First-principles data

Within PET-OMat-S (machine-learned potential), trigonal LiSmCu₂P₂ (space group P-3m1) is found to have a volume of 15.5 Å³/atom.
Within DFT (r2SCAN), orthorhombic strontium tin oxide (space group Cmcm) is found to have a volume of 13.3 Å³/atom. Measurements on SrSnO3 (Pnma) find a volume of 13.13 Å³/atom (diffraction).
Within DFT (r2SCAN), ThRu3B2 (space group P6/mmm) is found to have a volume of 13.5 Å³/atom. In experiments on it, the volume is 13.54 Å³/atom (diffraction).
Within DFT-PBEsol, tetragonal Ca₄SnTe₅ (space group I4/mmm) is found to have a volume of 31.3 Å³/atom.
Within DFT-PBEsol, triclinic Cu₂InAlS₂Te₂ (space group P1) is found to have a volume of 23.3 Å³/atom.
cubic BaSrTiRuO₆ (space group F-43m) was studied in DFT (r2SCAN), where its volume equals 12.4 Å³/atom.
Within DFT (r2SCAN), BSiSbN4 (space group R3) is found to have a volume of 14.6 Å³/atom.
tetragonal Sr₂TeF₂ (space group I4/mmm) was studied in DFT (r2SCAN), where its volume equals 22.8 Å³/atom.
rhombohedral Sc₄IrPt₂ (space group R-3m) was studied in DFT (r2SCAN), where its volume equals 19.2 Å³/atom.
A random alloy of Cu0.492Ag0.508 (space group Fm-3m) was studied in DFT (r2SCAN), where its volume equals 14.5 Å³/atom.
C6H8N2NiO4S (space group Cmcm) was studied in r2SCAN+rVV10, where its volume equals 8.5 Å³/atom. Measurements on it find a volume of 8.83 Å³/atom (293 K, diffraction).
Within DFT-PBEsol, Heusler Mn₂VAl (space group Fm-3m) (remark: doubtful) is found to have a volume of 11.8 Å³/atom.
Within SevenNet-l3i5 (machine-learned potential), tetragonal manganese disilicide (space group P4/mmm) is found to have a volume of 13.0 Å³/atom.
Within DFT-PBEsol, orthorhombic CaYZn₂Ga₄ (space group Amm2) is found to have a volume of 18.5 Å³/atom.
cubic ScIrPtAl (space group F-43m) was studied in DFT (r2SCAN), where its volume equals 15.5 Å³/atom.
Within r2SCAN+D3, GdAg2 (space group I4/mmm) is found to have a volume of 21.2 Å³/atom. As measured, it has a volume of 21.84 Å³/atom (diffraction).
orthorhombic LuYS₃ (space group Cmcm) was studied in DFT (r2SCAN), where its volume equals 22.0 Å³/atom.
Within r2SCAN+rVV10, tetragonal ZnPdTeO₆ (space group P4₂nm) is found to have a volume of 10.8 Å³/atom.
rhombohedral Y₃InO₆ (space group R-3) was studied in DFT (r2SCAN), where its volume equals 14.5 Å³/atom.
BaSrCa4 (space group P2/m) was studied in DFT (r2SCAN), where its volume equals 48.7 Å³/atom.
triclinic C₂₈H₂₄CoN₆O₈ (space group P-1) was studied in r2SCAN+rVV10, where its volume equals 10.0 Å³/atom.
Within DFT (r2SCAN), orthorhombic gallium(III) molybdate (space group Pbcn) is found to have a volume of 15.9 Å³/atom.
rhombohedral Na₄Sc₃VO₈ (space group R-3m) was studied in r2SCAN+U, where its volume equals 11.3 Å³/atom.
Within DFT (r2SCAN), Sc2Te2S2O13 (space group P-1) is found to have a volume of 13.5 Å³/atom.